| crystal | symmetry | case | theory | remark | result | expt. |
|---|---|---|---|---|---|---|
| RuNiSi<sub>2</sub> (ruthenium nickel silicide) | P4/mmm | - | SCAN | - | volume per atom 11.5 Å³ per atom | - |
| hexagonal LiO | P6<sub>3</sub>/mmc | -3% biaxial strain in the (11-20) plane | GLLB-SC | - | calculated band gap 4.50 eV | unstrained LiO (P63/mmc): optical gap = 3.0 eV (powder, 295 K, UV/Vis diffuse reflectance) |
| I<sub>2</sub>La<sub>2</sub>Te | R-3m | - | rev-vdW-DF2 | - | crystallographic density D<sub>x</sub> 5.73 g/cm³; signed distance to the hull of all other phases (positive above) -1 meV/atom; density of states at the Fermi energy 0.56 per eV per atom | - |
| Mg<sub>2</sub>Ru<sub>5</sub>Sn<sub>3</sub> intermetallic | I4/m | - | r²SCAN | - | crystallographic density D<sub>x</sub> 9.61 g/cm³; signed distance to the hull of all other phases (positive above) 15 meV/atom; cohesion energy 4.61 eV atom⁻¹; density of states at the Fermi energy 0.88 per eV per atom | - |
| TlAgTe<sub>2</sub> (thallium silver telluride) | R-3m | - | PBE | - | volume per atom 29.1 Å³ per atom | TlAgTe2 (I-4m2): volume = 29.23 Å³/atom (diffraction) |
| AuCuSn<sub>2</sub> intermetallic | Imm2 | (0 1 0)-oriented surface, 5.3 Å film | PBE | - | calculated band gap 0.00 eV | - |
| HfZrTi<sub>2</sub>O<sub>8</sub> (hafnium zirconium titanium oxide) | C222 | - | r²SCAN | doubtful | reciprocal of the direction-averaged inverse hole effective mass 2.740 m₀ | - |
| defect chalcopyrite Ga<sub>2</sub>HgTe<sub>4</sub> | - | - | HSE06 | - | calculated band gap 1.53 eV | - |